crystal; space group; system; functional; result; experimental value
Na₄LiCoS₄; I222; -; DFT (r2SCAN); "density 2.34 g/cm³; energy above competing phases 42 meV/atom; cohesive energy 3.34 eV/atom"; -
ordered Ga₀.₃₇₅Al₀.₆₂₅Sb; Cm; -; DFT (PBEsol); theoretical band gap 0.4 eV; -
LiNCO; R3m; -; GLLB-SC; mean electron effective mass 0.70 m_e; -
α-B; R3̄m; -1.6% (101̄0) biaxial strain; DFT (PBEsol); "lattice constant c 12.30 Å; density 2.576 g/cm³; mean distance to the nearest neighbour 1.705 Å; shortest distance from B to its first shell of neighbours 1.644 Å; longest distance from B to its first shell of neighbours 1.993 Å; strain normal to the (10-10) plane 0.533 %"; "unstrained B (black): density 2.34 g/cm³; unstrained B (α-rhombohedral, R-3m): a = 4.908, c = 12.567 Å (hexagonal cell)"
Cu₂Al₃Si₃P₈; P4̄; -; DFT (r2SCAN); volume 19 Å³/atom; -
Zn₂SnSiO₆; R3; shear strain of +3.38% between the [0001] and [11̄00] directions; PBE0@PBE; theoretical smallest direct gap 4.356 eV; -
ThRhSb; P6₃mc; -; DFT (r2SCAN); volume 24 Å³/atom; -
Li₈HgCd₃Cl₁₆; Pm; -; DFT (r2SCAN); volume 21 Å³/atom; -
ordered Ga₀.₇₅Al₀.₂₅Sb; P4̄3m; -; DFT (PBEsol); "lowest optical phonon at the zone centre (negative if imaginary) 48.60 cm⁻¹; mean lattice thermal conductivity at 300 K 30.99 W/(m K); mean lattice thermal conductivity at 300 K with a single isotope of each element 31.77 W/(m K)"; -
wurtzite CdTe; P63mc; -; optB88-vdW; volume 36 Å³/atom; CdTe (F-43m): volume 34.01 Å³/atom (diffraction)
MoS₂ with a WS₂ content of 20% and titanium doping of 10^20.05 cm⁻³, for a growth temperature of 1100 °C and an anion share of 0.5; -; -; VASP (PBEsol with hybrid band edges); "acceptor level 0.365 eV; log10 of the solubility per cm³ 18.83; supersaturation 0.586 eV"; -
Na₂Sr₂Hg; P4/nmm; -; r2SCAN, for the best-conducting or the mean polarisation; energy of the lowest plasmon for the best-conducting or the mean polarisation 4.48 eV; -